Calculated properties

Measurements on Sr3Sc(BO3)3 (R-3) find a volume of 12.20 Å³/atom (diffraction). When Sr3Sc(BO3)3 (space group R-3) is calculated with r2SCAN meta-GGA, the volume is 12.2 Å³/atom.

When RbC (space group Immm) is calculated with HSE06 hybrid DFT, the volume is 30.6 Å³/atom.

We ran r2SCAN meta-GGA on Fe4SiGe3 (space group Im-3m) and found that its volume is 11.3 Å³/atom.

When CNTi₂W₂ (space group Imm2, orthorhombic) is calculated with optB88-vdW, the volume is 12.5 Å³/atom.

We ran r2SCAN meta-GGA on AuBa₂CaO₆ (space group Fm3̄m, cubic) and found that its volume is 14.9 Å³/atom.

When Ga₅InMg₂ (space group Pbam, orthorhombic) is calculated with r2SCAN meta-GGA, the volume is 18.9 Å³/atom.

As measured, unstrained CdSe (P63mc) has a volume of 28.05 Å³/atom (diffraction). When cadmium selenide (CdSe) (space group Fm3̄m, cubic) (-1% isotropic strain within the (001) plane) is calculated with PET-OMat-S (machine-learned potential), the volume is 23.4 Å³/atom.

When GaN₄Sc₂Y (space group Cmmm, orthorhombic) (-0.8% isotropic strain within the (001) plane) is calculated with r2SCAN meta-GGA, the volume is 11.6 Å³/atom.

When Mg2ZrPd (space group Cmcm) is calculated with r2SCAN meta-GGA, the volume is 19.8 Å³/atom.

When NdPdSn (space group P6̄2m, hexagonal) is calculated with r2SCAN meta-GGA, the volume is 23.1 Å³/atom.

In experiments on Si3N4 (P63/m), the volume is 10.39 Å³/atom (200 K, diffraction). When γ-silicon nitride (space group Fd3̄m, cubic) is calculated with B3LYP, the volume is 8.3 Å³/atom.

When GeHfO₈Pb₂ (space group Cmmm, orthorhombic) is calculated with r2SCAN+rVV10, the volume is 12.3 Å³/atom.